According to DFT-r2SCAN, Pt6Rh2Ta (space group No. 136) has a reflectance at 450 nm of 63 %, a reflectance at 550 nm of 60 %, a reflectance at 633 nm of 65 % and a reflectance at 650 nm of 66 %.
According to SevenNet-0 (machine-learned potential), Cd7Se3Te4 (space group R3m) (+3.6% shear strain between [1-100] and [0001]) has an elastic strain energy of 1.272 meV atom⁻¹ and a shearing stress (τ) of 0.340 GPa.
According to DFT-r2SCAN, a film with its surfaces parallel to the (100) planes of FeBaSi3 (slab thickness of about 8 Å, indexed in the ordered cell, Fe atoms nearest the surface replaced with Cu) has a density of states within about 0.2 eV of the Fermi energy of 0.471 states/eV per atom.
At the DFT-r2SCAN level, beta-potassium carbonate shows a dimensionless Fröhlich coupling strength for electrons of 4.50, a conduction-band polaron binding energy of 180 meV, an electron-polaron mass m_pol of 1.9 m₀, a Frohlich coupling strength for holes of 16.3 and a mean polar LO phonon energy of 37 meV.
At the r²SCAN+rVV10 level, CsSrInBr6 (space group P312) shows an energy above the convex hull of 74 meV atom⁻¹, an atomisation energy per atom of 3.26 eV atom⁻¹ and a mass density of 3.64 g/cc.
According to DFT-r2SCAN, ZrTaB4 (space group P6/mmm) has a Vzz(Zr) of 4.83 ×10²¹ V/m², an electric field gradient asymmetry η at the zirconium nucleus of 0.00, a magnitude of CQ(Zr) of 20.6 MHz, a highest nuclear quadrupole resonance frequency of zirconium of 6.17 MHz, a Vzz(Ta) of 4.76 ×10²¹ V/m² and an electric field gradient asymmetry η at the tantalum nucleus of 0.00.
At the DFT-r2SCAN level, Ba2PdP2O8 (space group No. 12) shows a second-order elastic constant C11 of 112 GPa, a second-order elastic constant C12 of 51.9 GPa, a second-order elastic constant C13 of 38.1 GPa, a second-order elastic constant C22 of 156 GPa, a second-order elastic constant C23 of 31.8 GPa and a second-order elastic constant C33 of 99.6 GPa.
At the DFT-r2SCAN level, Pd3PuK2H12 (space group No. 166) shows an avg. Bader vol. (K) of 20.8 Å³, an avg. Bader vol. (Pu) of 19.6 Å³, an avg. Bader vol. (Pd) of 19.2 Å³ and an avg. Bader vol. (H) of 7.4 Å³.
According to mBJ, SnIn2Si3O11 (space group No. 1) (remark: doubtful) has a mh* (harmonic average over directions) of 6.121 m₀.
According to rVV10, C5H6N2O4 (space group No. 2) (under biaxial strain of +2% in the (010) plane) has a mean atomic volume of 9.6 Å³ per atom. Measurements on unstrained C5H6N2O4 (P-1) find a volume of 9.88 Å³/atom (293 K, diffraction).
At the DFT-r2SCAN level, Ba4AuO (space group I41/a) shows a Vzz(Ba) of -16.8 ×10²¹ V/m², an electric field gradient asymmetry η at the barium nucleus of 0.65, a magnitude of CQ(Ba) of 95.6 MHz, a highest nuclear quadrupole resonance frequency of barium of 51.1 MHz, a Vzz(O) of 0.53 ×10²¹ V/m² and an electric field gradient asymmetry η at the oxygen nucleus of 0.00.
According to DFT-r2SCAN, Y2CoGa8 (space group P4/mmm) has an electron-phonon resistivity at 300 K of 21.0 μΩ·cm.
According to DFT-r2SCAN, SnTl3Na3O8 (space group No. 166) has a first-neighbor distance r(Sn–O) of 2.09 Å, a first-neighbor distance r(Tl–O) of 2.27 Å and a first-neighbor distance r(Na–O) of 2.45 Å.
At the DFT-HSE06 level, ZnMgSeTe (space group No. 160) shows a theoretical Eg of 2.48 eV.
At the DFT-r2SCAN level, SrCeAs2O8 (space group No. 82) shows an energy offset of the second conduction band from the first of 0.01 eV, an effective mass of a hole (m*h) of 11 m₀, a density of states effective mass of holes of 19 m₀, an effective density of states at the valence band edge at 300 K of 2.1e+21 cm^-3 and a ΔE(VB1–VB2) of 0.00 eV.
According to r²SCAN+U+rVV10, PuVCl6 (space group C2/m) has a Vzz(V) of 5.06 ×10²¹ V/m², an electric field gradient asymmetry η at the vanadium nucleus of 0.38, a magnitude of CQ(V) of 6.36 MHz and a highest nuclear quadrupole resonance frequency of vanadium of 1.34 MHz.